Simulation summary

| crystal | space group | case | experimental value | method | remark | result |
|---|---|---|---|---|---|---|
| SrLa2Rh4As4 | Pmmm | - | - | r2SCAN | - | Rh–As nearest-neighbor distance 2.40 angstrom; La–As nearest-neighbor distance 3.18 angstrom; Sr–Rh nearest-neighbor distance 3.26 angstrom |
| Zr2S | P63/mmc | - | - | PBEsol | - | lowest q = 0 optical phonon frequency ν_opt (minus sign if imaginary) 77.81 1/cm |
| BaCa2YPt | P4/mmm | - | - | r2SCAN | - | EFG V_zz (Ba) 3.08 ×10²¹ V/m²; Ba quadrupolar asymmetry parameter η_Q 0.00; magnitude of the Ba quadrupole coupling constant 17.6 MHz; position of the highest-frequency peak in the barium NQR spectrum 8.80 MHz; EFG V_zz (Ca) -5.85 ×10²¹ V/m² |
| ScNiCuZn | F-43m, No. 216 | - | - | PET-OMat-S (machine-learned potential) | - | atomic volume 14.3 Å³/atom |
| Fm-3m K2O(110) on Ia-3 Dy2O3(110) | - | - | - | r2SCAN+rVV10 | - | interfacial work of separation 1.21 J/m²; closest atomic contact across the interface 2.13 angstrom; interfacial dipole energy -1.36 eV |
| CaZn2F6 | P-31m, No. 162 | - | - | derived from the Bethe-Salpeter equation (on r2SCAN's bands, from G0W0's gap), with any spin-orbit correction | - | first bright exciton energy with spin-orbit correction 7.96 eV |
| LaNiRhAl2 | P4/nmm, No. 129 | - | - | r2SCAN | - | L* value 80; redness (a*) -2; colour coordinate b* 1; chroma C* 2 |
| Ra2NbF8 | Cm, No. 8 | - | - | r2SCAN | - | conduction-band effective mass 26.00 m0 |
| spinel zinc thioaluminate | - | evaluated at temperature T = 600 K | - | r2SCAN | - | median free path of the heat carriers 52 nm; thermal-conductivity-weighted median phonon group velocity 3.8 km s⁻¹; median lifetime of the phonons responsible for heat conduction 11 ps |
| Ag4Ru5 | I4/mmm | - | - | PBEsol | - | density of electronic states g(E) within roughly 0.2 eV on either side of the Fermi level 0.869 states/eV per atom |
| RbSb | P212121, No. 19 | - | formation enthalpy = -100 kJ/mol (298.15 K, National Bureau of Standards selected value) | PBEsol | - | heat of formation -0.41 eV atom⁻¹ |
| Cs2NaAlP2 | Ibam, No. 72 | - | - | r2SCAN+rVV10 | - | Cs 5p orbital occupancy per atom 5.9; centre of gravity of the occupied Cs 5p states with respect to the top of the valence band -9.54 eV; Al 3p orbital occupancy per atom 1.9; P 3p orbital occupancy per atom 4.5; centre of gravity of the occupied P 3p states with respect to the top of the valence band -1.37 eV |
| ordered NaAl0.5Ga0.5S1.5Te0.5 | P1, No. 1 | - | - | MACE-MPA-0 (machine-learned potential) | - | Debye temperature from elastic constants 224.4 K |
| HfO2-ZrO2 glass (38 mol% ZrO2, balance HfO2) | - | - | - | r2SCAN+rVV10 | a learned potential made the glass | isochoric specific heat capacity from harmonic phonons at 500 K 0.377 J/g·K; isochoric specific heat capacity from harmonic phonons at 600 K 0.390 J/g·K |
| Mg6IrGa2 | P-62m, No. 189 | - | - | r2SCAN | - | Fermi-level density of states g(E_F) in the presence of SOC 0.27 per eV per atom |
| SrBiCr2O6 | P1, No. 1 | - | - | r2SCAN+U | - | shear modulus 86.6 GPa; Young modulus 216 GPa; Poisson ratio 0.25; mass density 7.10 g/cm³; bulk modulus 141 GPa; universal anisotropy index A^U 0.15 |
| PaON | Pnma, No. 62 | - | - | r2SCAN | - | EFG V_zz (N) -0.27 ×10²¹ V/m²; N quadrupolar asymmetry parameter η_Q 0.56; magnitude of the N quadrupole coupling constant 0.135 MHz; position of the highest-frequency peak in the nitrogen NQR spectrum 0.120 MHz |
| MoZn3 | Pm-3m | (111) surface, 8.8 Å film | - | r2SCAN | - | work function φ 4.52 eV |
| ordered Sn0.6Si0.3Ge0.1 | R3m, No. 160 | - | - | PBEsol | - | computed bandgap 0.00 eV |
| La2O3–Ta2O5–SiO2–HfO2 glass (33.6 mol% La2O3, 19.1 mol% Ta2O5, 32.1 mol% SiO2, 15.3 mol% HfO2) | - | - | - | r2SCAN | a learned potential made the glass | ε_s 18.117 |
| ScTi2ZnN | P4/mmm, No. 123 | - | - | r2SCAN | - | heat of formation -0.99 eV atom⁻¹ |
| Al3In deposited on a-ZrO2 | - | - | - | r2SCAN with HSE06 band edges | a learned potential made the glass; doubtful | p-type Schottky barrier 4.30 eV |
| Zn2TeSe | R3m | - | - | r2SCAN with spin–orbit coupling | The undoped crystal's own electrons and holes change the coefficient by 10 μV/K or more up to 10¹⁸ per cm³ at 900 K, and the second set's often at heavier doping and lower temperature too. Those values hang on the gap, and on giving electrons and holes the same relaxation time. r2SCAN usually makes a gap too narrow. HSE06 gives these bands a gap of 1.26 eV | S (undoped, τ ∝ 1/DOS, 600 K) -650 μV/K; S (undoped, τ ∝ 1/DOS, 900 K) -456 μV/K |
| Ni3PdSi4 | P21/m, No. 11 | - | - | r2SCAN | - | resistivity–mean free path product along the worst axis 18.2 ×10⁻¹⁶ Ω m² |